First-principles data

## Hf(AsO4)Cl (No. 15)
r2SCAN results
volume: 17.2 Å3/atom

## GaBP2 (R3m)
PBEsol results
volume: 15.6 Å3/atom

## Cu2ZnTiSe4 (No. 82)
r2SCAN results
volume: 22.0 Å3/atom

## NaFe5O8 (No. 12)
r2SCAN+U results
volume: 10.9 Å3/atom

## Ca2Pd2Mg (No. 71)
LDA results
volume: 21.2 Å3/atom

## CoTe (No. 194)
LDA results
volume: 16.4 Å3/atom

## fluorite-type HgF2
MACE-MPA-0 (machine-learned potential) results
volume: 15.2 Å3/atom
expt.: volume = 14.17 Å³/atom (diffraction)

## B1 HfN, P = 10 GPa
LDA results
volume: 10.8 Å3/atom
expt.: HfN (Fm-3m) at ambient pressure: volume = 11.53 Å³/atom (diffraction)

## zinc-blende InP (F-43m)
r2SCAN results
volume: 25.8 Å3/atom
expt.: volume = 25.27 Å³/atom (diffraction)

## 3C-SiC (No. 216), under uniaxial strain of -2% in the [001] direction
LDA results
volume: 10.0 Å3/atom
expt.: unstrained SiC (F-43m): volume = 10.35 Å³/atom (diffraction)

## cubic TaC, -0.8% isotropic strain within the (001) plane
PET-OMAD-S (machine-learned potential) results
volume: 10.8 Å3/atom
expt.: unstrained TaC (Fm-3m): volume = 11.04 Å³/atom (diffraction)

## CrVO3 (Pnma)
r2SCAN+U results
volume: 9.6 Å3/atom

## A15 Nb3Os (Pm-3n)
WC results
volume: 16.7 Å3/atom
expt.: volume = 16.79 Å³/atom (diffraction)

## Sb2S3 (P21/m)
r2SCAN+rVV10 results
volume: 25.0 Å3/atom
expt.: Sb2S3 (Pnma): volume = 24.38 Å³/atom (293 K, diffraction)

## CaZn2P2 (No. 164), +1.5% isotropic strain within the (11-20) plane
PBE+D3 results
volume: 19.2 Å3/atom
expt.: unstrained CaZn2P2 (P-3m1): volume = 19.31 Å³/atom (diffraction)

## Na2WSe4 (No. 62)
r2SCAN+rVV10 results
volume: 28.8 Å3/atom

## Cs2HgSnTe4 (I-42m)
r2SCAN+rVV10 results
volume: 38.8 Å3/atom

## SrCd2Cl6 (No. 162)
r2SCAN+rVV10 results
volume: 27.0 Å3/atom

## SrNb2WSe6 (No. 189)
r2SCAN+rVV10 results
volume: 24.3 Å3/atom

## MnCoSb2 (No. 164)
r2SCAN+rVV10 results
volume: 18.7 Å3/atom

## monoclinic NbTe2
r2SCAN results
volume: 27.6 Å3/atom
expt.: volume = 26.20 Å³/atom (diffraction)

## CdInAlO4 (No. 160)
PBE+D4+U results
volume: 12.4 Å3/atom

## NaTaN2 (No. 166)
PBE results
volume: 12.2 Å3/atom

## B1 NbC
r2SCAN results
volume: 11.3 Å3/atom
expt.: volume = 11.16 Å³/atom (diffraction)